Calculated properties

According to PBEsol+DMFT at 600 K with a fixed double counting, paramagnetic, Co₂CuS₃ in Imm2, No. 44 (double counting: fixed, kelvin: 600) has a charge gap of the paramagnetic DMFT solution of 0.0 eV, a DMFT mass enhancement 1/Z of 2.3, a Sommerfeld coefficient γ per formula unit from DMFT of 30.0 mJ/(mol K²), a maximum single-axis long-lived local moment of the paramagnetic phase from DMFT of 1.0 μB and a maximum DMFT instantaneous local moment √⟨m_z²⟩ of 1.80 μB. At the r²SCAN level, YNiAl2 in Cmcm shows a photon-energy span of the hyperbolic band of 0.00 eV, a CIELAB chroma of 4, a L* colour parameter of 78, a CIELAB a* of -2, a CIELAB b* of 3 and a smallest eigenvalue of the plasma frequency tensor of 3.07 eV. According to LDA, the (010) TiSiO₄ surface in Cmmm, No. 65 (15.6 Å film) has a surface ionization energy of 7.80 eV. At the r²SCAN+rVV10 level, the (100) PaCsO₃ surface in Pm3̄m, No. 221 (another cut) (remark: may be polar) shows a γ_surf of 1.38 J/m². At the LDA level, CuLi₂Sb in F4̄3m, No. 216 shows a calculated direct gap Eg,dir of 1.223 eV. According to HSE06, NbS₂ICl in Cm, No. 8 has a calculated electronic band gap of 2.24 eV. At the PET-OMAD-S (machine-learned potential) level, InBNAs in R3m shows a bulk elastic modulus of 116 GPa. At the r²SCAN+rVV10 level, IrLa₂As in I4₁/amd, No. 141 shows a ρ_calc of 8.27 g/cm³, a ΔE vs. competing phases of 172 meV/atom and an E_coh per atom of 5.90 eV atom⁻¹. At the SevenNet-0 (machine-learned potential) level, Zn₃Mg₂O₅ in Cm, No. 8 (-0.5% biaxial strain in the (001) plane) shows a mean atomic volume of 12.3 A^3/atom. According to r²SCAN+rVV10, CsAuSe2 in C2/c has a ρ_calc of 6.12 g/cm³, a ΔE vs. competing phases of 79 meV/atom and an E_coh per atom of 3.13 eV atom⁻¹. At the SevenNet-0 (machine-learned potential) level, Cu₂NbTi in P6̄m2, No. 187 shows a lowest zone-center optical phonon frequency (negative if imaginary) of 68.02 cm-1. According to r²SCAN+U, CoBaO₂ in P3₁21, No. 152 has a maximum local magnetic moment of 2.38 μB, a μ_0M_s of 0.00 T and an energy by which FM order is favored over the best competing order of -74 meV per magnetic atom. According to r²SCAN+rVV10, PtRb₂I₆ in I4/m, No. 87 (temperature: 300) has a r2SCAN Boltzmann-transport lattice thermal conductivity κl along the best-conducting direction at 300 K of 0.27 W/mK, a smallest principal value of the lattice thermal conductivity tensor at 300 K from the Boltzmann transport equation with r²SCAN of 0.21 W/mK, a κL anisotropy (max/min) at 300 K from the r²SCAN phonon BTE of 1.28, an average lattice thermal conductivity κL at 300 K without isotope scattering (Boltzmann transport equation, r2SCAN) of 0.25 W/mK, an average frequency-normalised phonon broadening at 300 K from r2SCAN including dispersion interactions of 7.9 % and a coherence fraction κC/(κP + κC) at 300 K in vdW-corrected r2SCAN of 28 %. At the r²SCAN level, HfTiCO in P4/mmm, No. 123 shows a ΔEf of -1.81 eV atom⁻¹. According to PBEsol, AlB2-type LuB₂ has a mean atomic volume of 10.9 A^3/atom. In experiments on it, the volume is 11.26 Å³/atom (diffraction). At the r²SCAN level, ZnSe shows an ion-clamped dielectric constant of 6.39. As measured, it has an electronic permittivity of 6.2. At the PBEsol level, NaK₃I₄ in Pm3̄m, No. 221 shows a ρ_calc of 3.324 g/cm³, an average nearest-neighbor distance of 3.433 Å, a cell length a of 6.866 Å, a mean interatomic distance between sodium and its 6 nearest neighbouring atoms of 3.433 Å and a mean interatomic distance between potassium and its 6 nearest neighbouring atoms of 3.433 Å. At the HSEsol level, Hg₆K₂S₇ in P4̄2₁m, No. 113 shows a calculated smallest direct band-gap energy Eg,dir of 1.42 eV and a ρ_calc of 6.48 g/cm³. Experimentally, it has a band gap of 1.51 eV and a density of 6.43 g/cm³ (X-ray density). According to PBEsol, Li₈TeO₃ in Pm3̄m, No. 221 has a static εr of 93.1. According to r²SCAN+rVV10, K4Ti3S14 in C2/c has a ΔEf of -1.17 eV atom⁻¹. According to HSEsol, vacancy-ordered double perovskite PdRb₂Cl₆ in Fm3̄m, No. 225 has a calculated smallest direct band-gap energy Eg,dir of 2.51 eV, a ρ_calc of 3.37 g/cm³ and a ΔE vs. competing phases of -58 meV/atom. At the r²SCAN level, VCo₂Si in Fm3̄m, No. 225 (no spin) shows a ρ_calc of 7.46 g/cm³, an E_coh per atom of 4.96 eV atom⁻¹ and a density of states at the Fermi level of 2.089 per eV per atom. At the MS2 level, InScN2 in P-4m2 shows a harmonic average of the effective mass of holes over crystal directions of 1.125 m0. At the HSE06 level, CoSr₂O₃Cl in I4mm, No. 107 shows a calculated smallest direct band-gap energy Eg,dir of 3.44 eV and a ρ_calc of 4.42 g/cm³.